First-principles data

Ba3SrF8 in Pm-3m by PET-OMAD-S (machine-learned potential) → Voigt–Reuss–Hill shear modulus 24.05 GPa, VRH-averaged elastic modulus E 63.47 GPa, highest Γ-point phonon frequency of the simulation cell 320.3 cm⁻¹, ΔE_mix vs. Fm-3m SrF2 and Fm-3m BaF2 10.52 meV per atom, ν (Hill average) 0.320, speed of sound (longitudinal, polycrystalline) 4.319 km s⁻¹
AlNbAs2Br2 in Pm by PET-MAD-S 1.6+D3(BJ) (machine-learned potential) → Voigt–Reuss–Hill shear modulus 13.18 GPa, VRH-averaged elastic modulus E 34.03 GPa
cubic AgCs2AsBr6 in Fm-3m by PET-OMAD-S (machine-learned potential) → Voigt–Reuss–Hill shear modulus 10.09 GPa, VRH-averaged elastic modulus E 26.91 GPa, elastic constant C11 44.05 GPa, elastic constant C12 18.34 GPa, elastic constant C44 8.58 GPa, ν (Hill average) 0.333
3C-SiC in F-43m by PBE → Voigt–Reuss–Hill shear modulus 185.0 GPa, VRH-averaged elastic modulus E 430.7 GPa, elastic constant C11 383.1 GPa, elastic constant C12 128.9 GPa, elastic constant C44 238.0 GPa, ν (Hill average) 0.164 [measured: shear modulus = 186 GPa (β), Young's modulus = 470 GPa (sphalerite), C11 = 390 GPa (cubic), C12 = 136 GPa (3C), C44 = 256 GPa (cubic), Poisson's ratio = 0.19 (β)]
hexagonal Ta3HfB8 in P6/mmm by PET-OMAD-S (machine-learned potential) → Voigt–Reuss–Hill shear modulus 191.7 GPa, VRH-averaged elastic modulus E 462.4 GPa, elastic constant C11 547.3 GPa, elastic constant C12 102.1 GPa, elastic constant C13 183.2 GPa, elastic constant C33 351.1 GPa
α-KHF2 in I4/mcm, at 4 gigapascals by PBEsol → Voigt–Reuss–Hill shear modulus 19.33 GPa, VRH-averaged elastic modulus E 51.33 GPa, elastic constant C11 77.44 GPa, elastic constant C12 44.27 GPa, elastic constant C13 34.95 GPa
rock-salt ScAs, at 5 gigapascals by PET-OMAD-S (machine-learned potential) → Voigt–Reuss–Hill shear modulus 55.51 GPa, VRH-averaged elastic modulus E 141.1 GPa, elastic constant C11 250.0 GPa, elastic constant C12 29.01 GPa, elastic constant C44 33.66 GPa, ν (Hill average) 0.271
ZnSe, uniaxial [111] strain of -2% by PBEsol → Voigt–Reuss–Hill shear modulus 28.68 GPa, VRH-averaged elastic modulus E 75.52 GPa, strain energy E_s 3.099 meV per atom, ν (Hill average) 0.317, speed of sound (longitudinal, polycrystalline) 4.440 km s⁻¹ [measured: unstrained ZnSe (F-43m): shear modulus = 29 GPa (polycrystal, 298 K), Young's modulus = 71 GPa (298 K, Irtran 4), longitudinal speed of sound = 4.27 km/s (298 K); unstrained ZnSe (zinc blende, F-43m): Poisson's ratio = 0.28]
In2AlP2As in I-4m2 by GFN1-xTB (tight binding) → Voigt–Reuss–Hill shear modulus 22.76 GPa, VRH-averaged elastic modulus E 61.19 GPa, elastic constant C11 104.0 GPa, elastic constant C12 40.74 GPa, elastic constant C13 55.04 GPa, elastic constant C33 81.28 GPa
hexagonal MoP in P-6m2 by PET-OMAD-S (machine-learned potential) → Voigt–Reuss–Hill shear modulus 111.8 GPa, VRH-averaged elastic modulus E 286.5 GPa, elastic constant C11 301.5 GPa, elastic constant C12 126.4 GPa, elastic constant C13 185.7 GPa, elastic constant C33 427.5 GPa
cubic Zn4Te3S in P-43m by PBEsol → Voigt–Reuss–Hill shear modulus 25.80 GPa, VRH-averaged elastic modulus E 67.10 GPa, highest Γ-point phonon frequency of the simulation cell 260.9 cm⁻¹, ΔE_mix vs. F-43m ZnTe and F-43m ZnS 42.97 meV per atom, ν (Hill average) 0.301, speed of sound (longitudinal, polycrystalline) 4.061 km s⁻¹
rock-salt SnTe by vdW-DF-cx (remark: doubtful: the cell's symmetry or starting geometry may have kept it from a lower structure) → Voigt–Reuss–Hill shear modulus 27.22 GPa, VRH-averaged elastic modulus E 67.14 GPa, ν (Hill average) 0.233, speed of sound (longitudinal, polycrystalline) 3.512 km s⁻¹, transverse wave speed c_T in a polycrystalline solid 2.071 km s⁻¹, Debye temperature derived from elastic moduli 214.7 K [measured: shear modulus = 20.8 GPa (isotropic average of measured elastic constants), Young's modulus = 51.2 GPa (ultrasonic pulse echo), Poisson's ratio = 0.267 (isotropic average of measured elastic constants), longitudinal speed of sound = 3250 m/s (ultrasonic pulse echo), transverse speed of sound = 1838 m/s, Debye temperature = 140 K (cubic)]